crystal	space group	case	theory	result	experiment
hexagonal BaSnTeO₆	P6̄c2	-	SevenNet-l3i5 (machine-learned potential)	lowest zone-center optical phonon frequency (negative if imaginary) 46.97 cm-1	-
cubic Ti₃AlC	Pm3̄m	(001)-plane biaxial strain: +1.2%	PET-MAD-S 1.6 (machine-learned potential)	lowest zone-center optical phonon frequency (negative if imaginary) 235.5 cm-1	-
InAlO3	R-3	-	PET-OMat-S (machine-learned potential)	lowest zone-center optical phonon frequency (negative if imaginary) 139.8 cm-1; isotropic average of the lattice thermal conductivity tensor at 300 K 10.25 W/(m K); κ_lat ⊥ c at 300 K 9.947 W/(m K); c-axis lattice thermal conductivity at 300 K 10.86 W/(m K); average lattice thermal conductivity of the isotopically pure crystal at 300 K 10.26 W/(m K)	-
rhombohedral Al₅P₃BiSb	R3m	-	r2SCAN meta-GGA	lowest zone-center optical phonon frequency (negative if imaginary) 36.04 cm-1	-
trigonal In₂ZrCl₆	P3̄m1	-	rVV10	lowest zone-center optical phonon frequency (negative if imaginary) -38.42 cm-1	-
NaGeSb	P63mc	+2% biaxial strain in the (0001) plane	r2SCAN meta-GGA	lowest zone-center optical phonon frequency (negative if imaginary) 33.46 cm-1	-
MgNi3Ag2	P-3m1	on the lattice of MgPd3Ag2	DFT (PBEsol)	lowest zone-center optical phonon frequency (negative if imaginary) 61.98 cm-1	-
Sc2GaAl3	Pmm2	-	MACE-MPA-0 (machine-learned potential)	lowest zone-center optical phonon frequency (negative if imaginary) 88.99 cm-1	-
Mo6IrAl	P4/mmm	-	DFT (PBEsol)	lowest zone-center optical phonon frequency (negative if imaginary) 99.89 cm-1	-
orthorhombic CdSiPBi	I2₁2₁2₁	-	DFT-LDA	lowest zone-center optical phonon frequency (negative if imaginary) 30.70 cm-1	-
tetragonal Bi₂O₂Se	I4/mmm	(110)-plane biaxial strain: -3%	r2SCAN meta-GGA	lowest zone-center optical phonon frequency (negative if imaginary) 36.61 cm-1; isotropic average of the lattice thermal conductivity tensor at 300 K 3.211 W/(m K); κ_lat ⊥ c at 300 K 3.910 W/(m K); c-axis lattice thermal conductivity at 300 K 1.813 W/(m K); average lattice thermal conductivity of the isotopically pure crystal at 300 K 3.240 W/(m K)	unstrained Bi2O2Se (I4/mmm): thermal conductivity 1 W/(m K) (polycrystal, 295 K, measured total); unstrained Bi2O2Se (I4/mmm): thermal conductivity 1.74 W/(m K) (single crystal, in the basal plane, 300 K, frequency-domain thermoreflectance), thermal conductivity 0.92 W/(m K) (single crystal, along c, 300 K, frequency-domain thermoreflectance)
orthorhombic RuAl₂	Fddd	-	DFT (PBEsol)	lowest zone-center optical phonon frequency (negative if imaginary) 132.6 cm-1	-
C7H7IO4	P-1	-	rVV10	lowest zone-center optical phonon frequency (negative if imaginary) 29.96 cm-1	-
cubic TiPdPtIn	F4̄3m	-	DFT (PBEsol)	lowest zone-center optical phonon frequency (negative if imaginary) 63.48 cm-1	-
monoclinic Cu₅In	C2/m	-	r2SCAN meta-GGA	lowest zone-center optical phonon frequency (negative if imaginary) 75.77 cm-1	-
cubic MgLu₃O	Pm3̄m	-	HSE06 hybrid DFT	lowest zone-center optical phonon frequency (negative if imaginary) 101.1 cm-1	-